SrB<sub>6</sub>O<sub>10</sub> in #1 by r²SCAN -> density 3.82 g/cm³, cohesive energy 6.61 eV/atom
α-Ga<sub>4</sub>GeO<sub>8</sub> by PBE0@PBE -> calculated widest gap near the Fermi level 4.838 eV, calculated gap between filled and empty levels 4.838 eV
ZrTaSe4 in P2/m by r2SCAN+rVV10 -> volume 23.6 Å³ per atom
Ti3Pt in Pm-3n by r²SCAN -> calculated band gap 0.00 eV [measured: band gap 0 eV (a metal, no gap)]